Computed values

Within GGA-PBE, Ba₃SiO₄Te [P1] is found to have a mass per unit volume of 4.67 g/cm3 and a cohesive energy (E_coh) of 5.41 eV atom⁻¹. Within r²SCAN, AuCN [P6mm] is found to have a calculated band-gap energy of 1.47 eV. Li₂NiSi [F-43m] was studied in GGA-PBEsol, where its ρph(300 K) along the most conductive axis equals 7.36 μΩ·cm, its maximum-to-minimum directional resistivity ratio equals 1.00, its resistivity due to phonon scattering at 77 K, calculated with Ziman's formula equals 0.78 μΩ·cm, its temperature coefficient of resistivity (TCR) due to electron-phonon scattering at room temperature equals 0.40 % per K, its Drude relaxation time at room temperature equals 13.6 fs and its ħω_p (PBEsol) equals 6.99 eV. Within MS2, 4H hexagonal Ag (initial space group P63/mmc) is found to have a N(E) within ~0.2 eV of EF of 0.273 states/eV per atom. MnB₂O₄ [I-4] was studied in r2SCAN+U+rVV10, where its mass per unit volume equals 3.84 g/cm3 and its E_compound − E_competing phases equals 23 meV/atom. Experimentally, Sn (I41/amd) has a volume of 27.05 Å³/atom (diffraction). Within GGA-PBEsol, Sn [Cmce] is found to have a volume of 29.8 Å³ per atom. Within GGA-PBEsol, Cu(OH)F [P2₁] is found to have a W (frontier d band) of 1.42 eV, a largest hopping integral in the frontier d bands of 0.143 eV, a dimensionality of the strong-hopping network of 2 and a frontier d-level spread of 0.00 eV. Within BEEF-vdW, AlB2-type CaB₂ (compare: elements) is found to have an E_f (BEEF-vdW) of -0.155 eV atom⁻¹ and a BEEF-vdW ensemble spread in E_form of 0.121 eV atom⁻¹. Measurements on AgF (cubic, Fm-3m) find a formation enthalpy of -206 kJ/mol (298 K). Within r²SCAN, AgF [I-4m2] is found to have a ΔEf of -1.11 eV atom⁻¹. As measured, ZnTe (F-43m) has a volume of 28.08 Å³/atom (diffraction). ZnTe [P6₃/mmc] was studied in DFT-LDA, where its volume equals 22.1 Å³ per atom. BiMgVO₅ [P2₁/c] was studied in r²SCAN, where its volume equals 13.9 Å³ per atom. Within r2SCAN+rVV10, Cs₂Sn₂O₃ [Pnma] is found to have a calculated band-gap energy of 2.84 eV.